First-principles data

According to RPBE, HgCo2S4 (space group Fd-3m) (compare: mixture) has a RPBE equilibrium volume of 17.91 A^3/atom and a RPBE enthalpy of formation ΔHf at 0 K of -0.191 eV per atom. According to r2SCAN+rVV10, a-SnO2–In2O3 (84.4 mol% SnO2, 15.6 mol% In2O3) (remark: a learned potential made the glass) has a volumetric mass density of 6.75 g cm⁻³. According to r2SCAN+rVV10, KPbCu2Br6 (space group P1) has a Cu–Br nearest-neighbor distance of 2.43 Å, a Pb–Br nearest-neighbor distance of 2.98 Å and a K–Br nearest-neighbor distance of 3.15 Å. At the DFT-r2SCAN level, the (11-21) surface of NiPdAs (space group P-62m) (NiAs-terminated, with Pd beneath) shows a work function φ of 4.9 eV. According to MS-PBEl, Zr2WIn (space group P4/mmm) has an electronic DOS in a window of about ±0.2 eV centered on the Fermi energy of 0.567 states/eV per atom and an average vF of 4.243 10⁵ m/s. According to DFT-r2SCAN, KGdGe2O6 (space group C2/c) has an effective mass of electrons of 0.49 m_0. At the r2SCAN+U+rVV10 level, vanadium(III) chloride (VCl3) (space group P-1) shows an avg. on-site spring constant k of V of 204 N/m and an avg. on-site spring constant k of Cl of 97 N/m. At the PBE0 level, C on O's site next to F on O's site in bixbyite In2O3 (space group Ia-3) (remark: the host may rearrange around C_O–F_O(+5); C_O–F_O(+5) may not be converged; the host may rearrange around C_O(+4)) shows a binding energy ((C_{O}-F_{O})^{5+} formed from C_{O}^{4+} + F_{O}^{+}, > 0 is attractive) of -1.15 eV. According to PET-OMat-S (machine-learned potential), MnFeB (space group P4/mbm) (m/n superlattice, m = 1, n = 1) has a mean atomic volume of 9 A^3/atom. At the AMSET without the carriers' screening of phonons (r2SCAN's bands fitted to HSE06's, with spin-orbit coupling) level, TlCuPSe3 (space group P21/c) shows a hole mobility at 600 K (AMSET) of 1 cm²/(V s), a maximum p-type power factor at 600 K from AMSET of 2.1 μW/(cm K²), an AMSET thermopower at 600 K for 10¹⁹ cm⁻³ hole doping of 459 μV/K, a maximum p-type thermoelectric figure of merit at 600 K (assumed κL) of 0.12, a hole drift mobility along the second-best axis at T = 600 K from AMSET of 1 cm²/(V s) and a hole POP scattering rate at 600 K (undoped crystal) of 638.9 per ps. At the DFT-r2SCAN level, ordered Ga0.5Al0.5 (space group C2/m) shows a 44 component of the elastic stiffness tensor in Voigt notation of 10.1 GPa, a 55 component of the elastic stiffness tensor in Voigt notation of 8.8 GPa, a 66 component of the elastic stiffness tensor in Voigt notation of 16.9 GPa, a 15 component of the elastic stiffness tensor in Voigt notation of 2.7 GPa, a 25 component of the elastic stiffness tensor in Voigt notation of -3.4 GPa and a 35 component of the elastic stiffness tensor in Voigt notation of 0.0 GPa. According to DFT-PBEsol, LaCdGa2Al4 (space group P4/mmm) has a ΔEf of -0.2 eV per atom. At the r2SCAN+rVV10 level, C20H28N2O4 (space group P-1) shows a bulk modulus B0 of 18 GPa. According to DFT-PBEsol, YScInN3 (space group P3m1) has an isotropically averaged refractive index n(λ → ∞) of 3.066. According to r2SCAN+rVV10, Ti5Si3(0001) on an AuSn(0001) substrate has a work of separation of 3.14 J m⁻², a d_min (film–substrate) of 2.44 Å and a work function difference (Ti5Si3 minus AuSn) of -1.72 eV. At the optPBE-vdW level, a neutral Mg-on-Au antisite in KMgAuSe2 (space group P2/c) (30-atom cell, from the pure elements) (remark: doubtful: it includes the strain energy of another functional's geometry) shows a formation energy E_f of -0.5 eV. According to r2SCAN+rVV10, AlTa2Te4 (space group P21/c) has a mean atomic volume of 26 A^3/atom. As measured, ZnAl2O4 (Fd-3m) has a volume of 9.44 Å³/atom (diffraction). According to DFT-HSE06, zinc aluminate spinel has a mean atomic volume of 9 A^3/atom. According to DFT-PBEsol, Rb2VBr5 (space group I4mm) (-2.4% uniaxial strain along [001], other dimensions held) (remark: doubtful: the average over energy may be far from the value at the Fermi level itself, and can even change the other way) has an electronic DOS in a window of about ±0.2 eV centered on the Fermi energy of 0.812 states/eV per atom. According to r2SCAN+rVV10 with HSE06 band edges, the ZnSnP2(100)/BaSrTi2O6(110) [perovskite (100)] heterojunction has a valence band offset Ev(ZnSnP2) − Ev(BaSrTi2O6) of 1.88 eV and a conduction band offset Ec(ZnSnP2) − Ec(BaSrTi2O6) of 0.29 eV. At the DFT-r2SCAN level, Sr2InSi2 (space group Cmmm) shows a NN Si–Si separation of 2.39 Å, an In–Si nearest-neighbor distance of 3.08 Å and a Sr–Si nearest-neighbor distance of 3.23 Å. According to PBEsol+SOC, TiAu2 (space group I4/mmm) (+2.4% isotropic strain within the (100) plane) has an electronic DOS in a window of about ±0.2 eV centered on the Fermi energy of 0.616 states/eV per atom, a highest spin moment of any atom of 0.297 Bohr magnetons and a maximum magnitude of the site-projected orbital moment of 0.050 Bohr magnetons. According to r2SCAN+rVV10, C16H12Cd3N2O16 (space group P-1) has a 44 component of the elastic stiffness tensor in Voigt notation of 27.6 GPa, a 55 component of the elastic stiffness tensor in Voigt notation of 7.5 GPa, a 66 component of the elastic stiffness tensor in Voigt notation of 11.2 GPa, a 14 component of the elastic stiffness tensor in Voigt notation of 2.3 GPa, a 15 component of the elastic stiffness tensor in Voigt notation of -2.1 GPa and a 16 component of the elastic stiffness tensor in Voigt notation of 0.3 GPa. According to HSE06 + SOC, holes in Ca2MgSb2 (space group Cmc21) has a maximum S²σ/τ at room temperature for abs(S) ≥ 100 μV/K of 2.5 ×10¹⁰ W/(m K² s) and a maximum S²σ/τ at 600 K for abs(S) ≥ 100 μV/K of 8.2 ×10¹⁰ W/(m K² s). According to DD-RSH-CAM, Si vacancy in Ca2Mg2GeSi (space group P4mm) (remark: further charges may be stable) has a (2+/+) CTL above the VBM of 0.34 eV, a (2+/+) CTL below the CBM of 0.04 eV, a (+/0) CTL above the VBM of 0.38 eV and a (+/0) CTL below the CBM of 0.01 eV. According to DFT-r2SCAN, SrAg2F8 (space group I422) (remark: signs depend on the cell's orientation) has an electrooptic constant r41 of -0.85 pm/V. At the DFT-r2SCAN level, WRu2P (space group P4/mmm) shows an ε1 at 633 nm of 17 and an imaginary part of the relative permittivity at 633 nm of 36. At the DFT-r2SCAN level, Y5CuGa4 (space group P4/mmm) shows a hyperbolic spectral bandwidth Δ(ħω) of 0.00 eV and a mean imaginary part of the interband dielectric function from 800 to 2500 nm of 30. According to DFT-r2SCAN, LaCuGa (space group C2/m) has a 46 component of the elastic stiffness tensor in Voigt notation of 9.8 GPa. Experimentally, Cu2MgSiS4 (Pmn21) has a band gap of 3.2 eV (orthorhombic). At the optB88-vdW level, wurtz-stannite Cu2MgSiS4 shows a calculated min. direct gap of 1.65 eV. According to DFT-r2SCAN, CaLa2IrO6 (space group P-1) has a ΔEf of -2.8 eV per atom. At the DFT-PBEsol level, MnFe2Si (space group Fm-3m) (remark: doubtful: the average over energy may be far from the value at the Fermi level itself, and can even change the other way) shows a near-EF spin polarization of 84.11 %.